First-principles data

With HSE06, we obtain for monoclinic V₆PdPtSi₄ [Pm] a calculated band gap of 0.0 eV.

Calculations on MgNb4O10 [P1] with GW (G0W0 from r²SCAN) yield a calculated band gap of 1.2 eV.

With r2SCAN, we obtain for orthorhombic SnNi₂Zr₂ [Cmmm] a calculated band gap of 0.0 eV.

Calculations on monoclinic InZnPd₂Pt₄Mg₈ [P2/m] with r2SCAN yield a calculated band gap of 0.0 eV.

Calculations on Mg2ScPd9 [R-3m] with MS1 yield a calculated band gap of 0.0 eV.

With LAK, we obtain for tetragonal Sr₂TeSe₂ [I4/mmm] a calculated band gap of 1.1 eV.

With HISS, we obtain for hexagonal K₃BO₃ [P6₃/m] a calculated band gap of 3.3 eV.

With HSE06, we obtain for tetragonal gadolinium vanadate (GdVO₄) [I4₁/amd] a calculated band gap of 4.5 eV.

Calculations on rhombohedral NpIn₂KI₆ [R3] with r²SCAN+U yield a calculated band gap of 2.3 eV.

With HSE06, we obtain for TmVO3 [Pnma] (remark: 4f levels left out) a calculated band gap of 2.9 eV.

Calculations on trigonal Al₃In₃P₅N [P3m1] with HSE03 yield a calculated band gap of 0.2 eV.

With HSE06, we obtain for monoclinic BiCaS₂Br [C2/m] (+3% biaxial strain in the (010) plane) a calculated band gap of 2.8 eV.

Calculations on Rb2LiNbCl6 [C2/m] with r²SCAN+rVV10 yield a calculated band gap of 0.5 eV.

With r²SCAN+rVV10, we obtain for orthorhombic ScCuBaTeSe₂ [Cmcm] a calculated band gap of 0.6 eV.

Calculations on cubic Tc₂WZr [Fm3̄m] with r2SCAN yield a calculated band gap of 0.0 eV.

With HISS, we obtain for monoclinic Ba₆SbB₃S₁₂ [P2₁/c] (on the r2SCAN+rVV10 structure) a calculated band gap of 3.7 eV.

With PBEsol, we obtain for orthorhombic GaAgSeS [Pmm2] (1 + 1 superlattice) a calculated band gap of 0.0 eV. In experiments on GaAgSeS (alloy, I-42d), the band gap is 2.33 eV (nanostructure, UV-vis absorption edge extrapolation).

With HSE06, we obtain for CsMg4As3 [P4/mmm] a calculated band gap of 1.8 eV.

With HSE06, we obtain for cubic PbCs₂Br₆ [Fm3̄m] a calculated band gap of 1.1 eV.

With r2SCAN, we obtain for cubic Sn₇Co₃ [Im3̄m] a calculated band gap of 0.0 eV.

With HSE06, we obtain for monoclinic ZnSr₂O₂Cl₂ [C2/m] a calculated band gap of 5.3 eV. As measured, ZnSr2O2Cl2 (I4/mmm) has a band gap of 3.66 eV (powder, 295 K, diffuse reflectance).

With r2SCAN, we obtain for tetragonal AuPdZr₄ [I422] a calculated band gap of 0.0 eV.

Calculations on orthorhombic Fe₂CrC [Pnma] with HSE06 yield a calculated band gap of 0.0 eV.

With vdW-DF-cx, we obtain for rhombohedral CoSrGe₂(112̄0) surface [R3̄m] (4.0 Å film) a calculated band gap of 0.0 eV.